Calculated properties

With PBEsol+DMFT, we obtain for Ni2CuSn (P4/mmm) a coefficient of the T-linear term in the electronic heat capacity of 7.056 mJ/(mol K²). Calculations on NiFeO(PO4) (Pnma) with r2SCAN+U yield a phonon entropy at 50 K of 5.6 J/(mol K), a phonon entropy at 100 K of 27.2 J/(mol K), a phonon entropy at 200 K of 81.6 J/(mol K), a phonon entropy at 298 K of 130.4 J/(mol K), a phonon entropy at 600 K of 240.8 J/(mol K) and a phonon entropy at 1000 K of 334.4 J/(mol K). With r2SCAN, harmonic, at constant volume, we obtain for Ag2SiP2 (I-42d) (element: Ag) an isochoric heat capacity at 298 K from r2SCAN harmonic lattice dynamics of 110.0 J/(mol K). With DFT (r2SCAN), we obtain for Ra2YIrO6 (Fm-3m) a formation energy relative to the convex hull of 0.0 meV/atom, a cohesive energy of 5.68 eV atom⁻¹, a D(E_F) of 0.30 per eV per atom, a band value of the electronic specific heat coefficient of 7.1 mJ/(mol K²), a density of 9.16 g cm⁻³ and an energy of formation including the spin-orbit interaction of -2.570 eV atom⁻¹. Calculations on a (0001)-oriented film of Fe (about 8 Å thick) with PBEsol+DMFT yield a coefficient of the T-linear term in the electronic heat capacity of 6.850 mJ/(mol K²). With DFT (r2SCAN), we obtain for CaVOS2 (C2/m) a constant-volume heat capacity at 50 K of 19.5 J/(mol K), a constant-volume heat capacity at 100 K of 56.5 J/(mol K), a constant-volume heat capacity at 200 K of 94.5 J/(mol K), a constant-volume heat capacity at 298 K of 108.5 J/(mol K), a constant-volume heat capacity at 600 K of 120.0 J/(mol K) and a constant-volume heat capacity at 1000 K of 123.0 J/(mol K). Calculations on AlSb (F-43m) with r2SCAN+rVV10, quasi-harmonic to first order, at constant pressure, with the electrons' part, if any yield a constant-pressure heat capacity C_p at 300 K computed with the r2SCAN functional of 45.4 J/(mol K). Experimentally, AlSb (F-43m) has a heat capacity of 48.4 J/(mol K) (273 K). Calculations on Sc3Se (I-4) with DFT (r2SCAN) yield a formation energy relative to the convex hull of 91 meV/atom, a cohesive energy of 4.48 eV atom⁻¹, a D(E_F) of 0.86 per eV per atom, a band value of the electronic specific heat coefficient of 8.08 mJ/(mol K²) and a density of 4.18 g cm⁻³. With r2SCAN, harmonic, we obtain for Hf3N4 (R-3m) an upper bound over lower bound of the lowest forbidden phonon frequency range (DFT-r2SCAN, 1 if there is none) of 1.02, a vibrational zero-point energy at the r²SCAN level of 67.4 meV/atom and a r2SCAN vibrational entropy at 298 K of 153.3 J/(mol K). Calculations on ScTiCuZn (F-43m) with DFT (r2SCAN) yield a formation energy relative to the convex hull of 76 meV/atom, a cohesive energy of 3.72 eV atom⁻¹, a D(E_F) of 0.55 per eV per atom, a band value of the electronic specific heat coefficient of 5.24 mJ/(mol K²) and a density of 5.64 g cm⁻³. Calculations on hexagonal close-packed Ir with DFT-PBEsol yield an average linear CTE at 300 K of 6.335 ppm/°C, an average Grüneisen parameter at 300 K of 2.533, an isobaric heat capacity at 300 K of 25.14 J/(mol K) and an absolute entropy at 298.15 K of 36.80 J/(mol K). In the lab, Ir (Fm-3m) shows a linear thermal expansion coefficient of 6.84 10⁻⁶/K (293 K), a Grüneisen parameter of 1.97 and a standard entropy of 35.5 J/(mol K) (298.15 K, evaluated compilation). In the lab, Ir (fcc, Fm-3m) shows a heat capacity of 25.7 J/(mol K) (293 K). Calculations on YbInBr4 (P2/m) with r2SCAN+rVV10 yield a formation energy relative to the convex hull of 71 meV/atom, a cohesive energy of 3.31 eV atom⁻¹, a D(E_F) of 1.15 per eV per atom, a band value of the electronic specific heat coefficient of 16.26 mJ/(mol K²), a density of 5.13 g cm⁻³ and an energy of formation including the spin-orbit interaction of -1.513 eV atom⁻¹. Calculations on AlSiP (R3m) with DFT-PBEsol yield a minimum optical phonon frequency ω_min at the Γ point (imaginary modes negative) of 87.00 1/cm, an average linear CTE at 300 K of 2.961 ppm/°C, an average Grüneisen parameter at 300 K of 0.466, an isobaric heat capacity at 300 K of 61.53 J/(mol K) and an absolute entropy at 298.15 K of 61.77 J/(mol K). With DFT (r2SCAN), we obtain for Ca2Cu3InGa4 (P-4m2) a formation energy relative to the convex hull of 48 meV/atom, a cohesive energy of 3.31 eV atom⁻¹, a D(E_F) of 0.38 per eV per atom, a band value of the electronic specific heat coefficient of 8.9 mJ/(mol K²) and a density of 5.92 g cm⁻³. Calculations on Y2Cu3Si (Pmm2) with DFT (r2SCAN) yield a formation energy relative to the convex hull of 47 meV/atom, a cohesive energy of 4.54 eV atom⁻¹, a D(E_F) of 0.58 per eV per atom, a band value of the electronic specific heat coefficient of 8.16 mJ/(mol K²) and a density of 5.97 g cm⁻³. With r2SCAN+rVV10, we obtain for non-crystalline Ge0.46Te0.54 (remark: a learned potential made the glass) a vibrational entropy at 300 K of 5.54 k_B per atom and a zero-point energy of 20.3 meV/atom. With DFT (r2SCAN), we obtain for B4TeO8 (C2/c) a phonon entropy at 50 K of 6 J/(mol K), a phonon entropy at 100 K of 25 J/(mol K), a phonon entropy at 200 K of 75 J/(mol K), a phonon entropy at 298 K of 131 J/(mol K), a phonon entropy at 600 K of 283 J/(mol K) and a phonon entropy at 1000 K of 426 J/(mol K). With DFT (r2SCAN), we obtain for Pr2MgGe2 (P4/mbm) a formation energy relative to the convex hull of 0.0 meV/atom, a D(E_F) of 0.35 per eV per atom, a band value of the electronic specific heat coefficient of 4.10 mJ/(mol K²) and a density of 5.98 g cm⁻³. Calculations on γ-MoC (P-6m2) with DFT-PBEsol yield an average linear CTE at 300 K of 3.758 ppm/°C, an average Grüneisen parameter at 300 K of 1.476, an isobaric heat capacity at 300 K of 34.86 J/(mol K) and an absolute entropy at 298.15 K of 26.44 J/(mol K). When MoC (hexagonal) is measured, the linear thermal expansion coefficient is 5.76 10⁻⁶/K. When MoC (phase not stated) is measured, the heat capacity is 30.88 J/(mol K) (298.15 K) and the standard entropy is 8.2 cal/(mol K) (298 K). With DFT (r2SCAN), we obtain for HfTiZnC (R3m) a formation energy relative to the convex hull of 78 meV/atom, a cohesive energy of 5.65 eV atom⁻¹, a D(E_F) of 0.50 per eV per atom, a band value of the electronic specific heat coefficient of 4.76 mJ/(mol K²), a density of 8.51 g cm⁻³ and an energy of formation including the spin-orbit interaction of -0.617 eV atom⁻¹. With DFT (r2SCAN), we obtain for Ba2Rh5Ga4 (Fmmm) a formation energy relative to the convex hull of 32 meV/atom, a cohesive energy of 4.55 eV atom⁻¹, a D(E_F) of 0.45 per eV per atom, a band value of the electronic specific heat coefficient of 11.7 mJ/(mol K²) and a density of 8.14 g cm⁻³. With DFT (r2SCAN), we obtain for Ru3Pt2 (C2/m) a formation energy relative to the convex hull of 63 meV/atom, a cohesive energy of 6.02 eV atom⁻¹, a D(E_F) of 1.07 per eV per atom, a band value of the electronic specific heat coefficient of 12.60 mJ/(mol K²), a density of 16.24 g cm⁻³ and an energy of formation including the spin-orbit interaction of 0.031 eV atom⁻¹. With DFT (r2SCAN), we obtain for BaOs2P2 (I4/mmm) a formation energy relative to the convex hull of 0.0 meV/atom, a cohesive energy of 5.82 eV atom⁻¹, a D(E_F) of 0.34 per eV per atom, a band value of the electronic specific heat coefficient of 4.00 mJ/(mol K²), a density of 9.55 g cm⁻³ and an energy of formation including the spin-orbit interaction of -0.784 eV atom⁻¹. Calculations on antiperovskite Ti3InN with PBEsol+DMFT yield a coefficient of the T-linear term in the electronic heat capacity of 14.810 mJ/(mol K²).